Simulation summary

Experimentally, unstrained NiB (Cmcm) has a volume of 8.02 Å³/atom (diffraction). Calculations on NiB (Cmcm) (-2.4% biaxial strain in the (100) plane) with AM05 yield an average volume per atom of 8 Å3/atom.